Simulation summary

- WFe2Pt intermetallic (I-4m2, no. 119): r2SCAN with spin–orbit coupling MAE per unit volume 4.70 MJ/m³, magnetocrystalline anisotropy (MCA) 0.79 meV per magnetic atom, anisotropy field 14 T, hardness parameter κ 2.93, theoretical maximum energy product 137 kJ/m³, spin magnetization 0.83 T
- lead cobalt bromide PbCoBr4 (Cmcm, no. 63): r2SCAN+U+rVV10 shifted to the HSE06 gap RI (long-wavelength limit) 2.04, ion-clamped dielectric constant 4.16, n at 589 nm 2.12, Δn (long-wavelength limit) 0.091, birefringence at 589 nm 0.104, Abbe number 16
- N8O6P6Yb3 (P-3, no. 147): r2SCAN with spin–orbit coupling valence-band spin splitting Δ_v 0.00 meV, VB spin-splitting coefficient α 0.00 eV Å, conduction-electron spin splitting 0.00 meV, conduction-band spin-splitting constant α 0.00 eV Å
- AlCuSTe (Cc, no. 9), N replacing S (NS): r2SCAN with HSE06 band edges (remark: further charges may be stable) E(0/-) - E_VBM 0.35 eV, E_CBM - E(0/-) 2.14 eV
- NiPd2Ge4 (R-3m): r²SCAN ε_2^inter(0.5 eV) 46, ε_2^inter(0.75 eV) 53, ε_2^inter(1 eV) 41, ε_2^inter(1.25 eV) 25, ε_2^inter(1.5 eV) 22, ε_2^inter(2 eV) 19
- Ti2Sn (P63/mmc): r²SCAN absorption cross section per unit volume of a small sphere in water from 400 to 700 nm 15 μm²/μm³, absorption cross section per unit volume of a small sphere in water from 700 to 1350 nm 5.5 μm²/μm³
- C14H12N6S2 (P-1): r2SCAN+rVV10 2p orbital population per C atom (occupied states) 2.7, barycentre of the filled part of the C 2p band referenced to the valence band edge E_v -5.49 eV, 1s orbital population per H atom (occupied states) 0.7, barycentre of the filled part of the H 1s band referenced to the valence band edge E_v -6.41 eV, 2p orbital population per N atom (occupied states) 3.4, barycentre of the filled part of the N 2p band referenced to the valence band edge E_v -4.54 eV
- Ag (Fm-3m), -1% uniaxial strain along [110]: SCC-DFTB (tight binding) calculated electronic band gap 0.00 eV [measured: unstrained Ag (Fm-3m): band gap = 0 eV (a metal, no gap)]